{"formula": "Cm2Ta2O7Cl2", "sg": "C2/m", "xc": "r²SCAN", "valence-band separation Ev1 − Ev2 within the VBM spin channel [eV]": 0.01}
{"formula": "SrO2 (strontium peroxide)", "sg": "C2/c", "measured": "SrO2 (I4/mmm): volume = 13.76 Å³/atom (diffraction)", "xc": "SevenNet-0 (machine-learned potential)", "volume per atom [Å³/atom]": 15.4}
{"formula": "SnAu2La2", "sg": "P4/mbm", "xc": "r²SCAN", "electronic density of states N(EF) with SO coupling [per eV per atom]": 0.49}
{"formula": "HfP2S6", "sg": "R3", "case": "for T = 600 K", "xc": "r2SCAN+rVV10", "phonon frequency at 50% of cumulative κ_lat (grain size 100 nm) [cm-1]": 47, "phonon frequency at 90% of cumulative κ_lat (grain size 100 nm) [cm-1]": 79}